tetragonal ordered Mg₀.₆Zn₀.₄Te [I4̄m2, tetragonal], uniaxial strain ε = +2.25% along [001]
functional: DFT (r2SCAN)
remark: doubtful: two programs disagree under PBEsol
frequency of the lowest Γ-point optical mode (negative values denote imaginary frequencies): 34.89 cm^-1
double refraction (ne − no): -0.019

La2CuO4 [Cmce]
functional: PBEsol+U
remark: without LO-TO splitting
highest Γ-point phonon frequency: 667 cm^-1
measured: highest zone-centre phonon 684 cm⁻¹ (10 K, infrared reflectance with Kramers-Kronig analysis)

YPd2Zn3 [P6/mmm]
functional: HSE12s+SOC
electronic density of states near the Fermi level (within about 0.2 eV): 0.496 states/eV per atom

trigonal NbRe₂S₄Se₂ [P3m1, trigonal]
functional: rev-vdW-DF2
calculated band-gap energy: 0.00 eV

orthorhombic Ca₂InSn₅ [Pbam, orthorhombic]
functional: DFT (r2SCAN)
average Ca Bader charge: 1.33 e
average In Bader charge: -0.20 e
average Sn Bader charge: -0.49 e

rhombohedral As₄Ga₄MgSe [R3m, rhombohedral]
functional: hybrid DFT (HSE06)
calculated band-gap energy: 1.09 eV

monoclinic FeGaLi₂O₄ [P2/m, monoclinic]
functional: r2SCAN+U shifted to the HSE06 gap
RI (λ = 589 nm, ⊥ ab plane): 1.92
RI at 589 nm (along a): 2.05
refractive index n along [010] at λ = 589 nm: 2.06

orthorhombic AsNV₃ [Cmcm, orthorhombic]
functional: DFT-PBEsol
density: 6.94 g/cm3
energy above the convex hull of competing phases: 25 meV atom⁻¹
DOS at the Fermi level: 0.92 per eV per atom

Tl2BaPaCl8 [Pmmm]
functional: r2SCAN+rVV10
E_form: -2.09 eV atom⁻¹

tetragonal BaGeIn₃ [I4mm, tetragonal]
functional: DFT (r2SCAN)
C_abs/V of a small sphere in water (400–700 nm): 13 μm²/μm³
C_abs/V of a small sphere in water (700–1350 nm): 3.9 μm²/μm³

monoclinic As₃Cd₂PSi₂ [C2, monoclinic]
functional: r2SCAN + spin-orbit coupling
Seebeck coefficient α at 900 K without doping: -294 μV/K

rhombohedral CeCs₂Cu₃F₁₂ [R3̄m, rhombohedral]
functional: DFT (r2SCAN)
volume: 17.1 Å³ per atom

orthorhombic Pd₃Rb₂Se₄ [Fddd, orthorhombic]
functional: r2SCAN+rVV10
4p orbital population per Rb atom (occupied states): 6.0
Rb 4p-band center vs. VBM (occupied states): -11.30 eV
4d orbital population per Pd atom (occupied states): 9.0
Pd 4d-band center vs. VBM (occupied states): -2.57 eV
4p orbital population per Se atom (occupied states): 4.6
Se 4p-band center vs. VBM (occupied states): -2.86 eV

InP/In₀.₈₁₂₅Ga₀.₁₈₇₅As₀.₉₃₇₅P₀.₀₆₂₅ grown on InP(001)
functional: HSE06 + spin-orbit coupling
ΔEc (second layer relative to the first layer): -0.411 eV
ΔEv (first layer relative to the second layer): -0.498 eV
calculated band gap Eg of the first layer: 1.384 eV
calculated band gap Eg of the second layer: 0.475 eV

LaMoN3 [Pmc21]
functional: DFT (r2SCAN)
hole eff. mass (directional harmonic avg.): 1.157 mₑ

monoclinic GeNiP₃ (010) surface [Cc, monoclinic], 5.3 Å slab
functional: DFT-PBEsol
surface energy σ: 1.04 J/m^2